DFT results

With r2SCAN, we obtain for scheelite-type VLuO4 [No. 88] an average volume per atom of 11.3 Å³/atom. Experiment gives VLuO4 (I41/amd) a volume of 12.80 Å³/atom (298 K, diffraction).
With r²SCAN+rVV10, we obtain for C11H9N5O6 [No. 2] an average volume per atom of 9.6 Å³/atom.
Calculations on VTlK2Se4 [No. 121] (-2% uniaxial strain along [001]) with PBEsol yield an average volume per atom of 28.8 Å³/atom.
With LDA, we obtain for RuNbWV [No. 216] an average volume per atom of 14.5 Å³/atom.
With r2SCAN, we obtain for AgPd5Fe4 [No. 123] an average volume per atom of 14.2 Å³/atom.
With r2SCAN, we obtain for Ru2Er2O7 [No. 227] an average volume per atom of 11.6 Å³/atom. Experimentally, it has a volume of 11.73 Å³/atom (diffraction).
With PET-MAD-S 1.6 (machine-learned potential), we obtain for MgAs2 [I4122] an average volume per atom of 24.4 Å³/atom.
Calculations on Fe6Hf3H8 [No. 88] with PBEsol yield an average volume per atom of 8.4 Å³/atom.
Calculations on FeMn5Ge3 [No. 193] with r2SCAN yield an average volume per atom of 13.8 Å³/atom.
Calculations on MgCd3Te4 [Pm-3m] with LDA yield an average volume per atom of 26.5 Å³/atom.
With LDA, we obtain for delafossite InAgO2 (+1% uniaxial strain along [11-20]) an average volume per atom of 14.4 Å³/atom. Experiment gives unstrained InAgO2 (R-3m) a volume of 14.63 Å³/atom (diffraction).
Calculations on PuBi2K3Se6 [No. 12] with r²SCAN+rVV10 yield an average volume per atom of 30.0 Å³/atom.
Calculations on rock salt AlN (-1% biaxial strain in the (110) plane) with r2SCAN yield an average volume per atom of 8.1 Å³/atom. As measured, unstrained AlN (P63mc) has a volume of 10.43 Å³/atom (diffraction).
With r2SCAN, we obtain for BaGeMoO6 [No. 149] an average volume per atom of 14.5 Å³/atom.
With r2SCAN, we obtain for Na2Lu(CO3)2F [C2/c] an average volume per atom of 12.1 Å³/atom. When it is measured, the volume is 12.53 Å³/atom (293 K, diffraction).
Calculations on Ta2O5 [No. 12] (-2.4% uniaxial strain along [100]) with r2SCAN yield an average volume per atom of 17.0 Å³/atom. As measured, unstrained Ta2O5 (Pmmm) has a volume of 12.73 Å³/atom (diffraction).
With r2SCAN, we obtain for Sn3RhMg [No. 12] an average volume per atom of 23.0 Å³/atom.
Calculations on Ag(C6H6N4)(PF6) [No. 2] with r²SCAN+rVV10 yield an average volume per atom of 10.5 Å³/atom. Experiment gives it a volume of 11.32 Å³/atom (298 K, diffraction).
Calculations on Ti6Se5O [No. 189] with PBEsol yield an average volume per atom of 15.4 Å³/atom.
Calculations on LaNi2P2 [I4/mmm] with r2SCAN yield an average volume per atom of 15.4 Å³/atom. In experiments on it, the volume is 15.47 Å³/atom (diffraction).
With r2SCAN, we obtain for AgAl2O6As [No. 15] an average volume per atom of 12.6 Å³/atom.
With AM05, we obtain for simple cubic Si an average volume per atom of 15.7 Å³/atom. When Si (Fd-3m) is measured, the volume is 20.02 Å³/atom (298 K, diffraction).
Calculations on BiTi2Sb3 [No. 42] with r2SCAN yield an average volume per atom of 22.3 Å³/atom.
Calculations on BiSr3O5 [No. 1] with r2SCAN yield an average volume per atom of 18.2 Å³/atom.